When orthorhombic Rb2K4S3 [Amm2, No. 38] is calculated with r2SCAN+rVV10, the ρ_calc is 2.53 g/cm³, the decomposition energy (negative if stable) is 10 meV per atom and the atomization energy per atom is 2.88 eV per atom.
When face-centered cubic Tc is calculated with PET-OMAD-S (machine-learned potential), the bulk modulus is 266 GPa. In the lab, Tc (P63/mmc) shows a bulk modulus of 288 GPa (X-ray diffraction in a diamond anvil cell to 67 GPa).
We ran DFT-r2SCAN on cubic ZrPt2Zn [Fm-3m, No. 225] and found that its calculated band gap is 0.00 eV.
When tetragonal MgCd2MnTe4 [I-42m, No. 121] is calculated with r2SCAN+rVV10, the heat of formation is -0.65 eV per atom.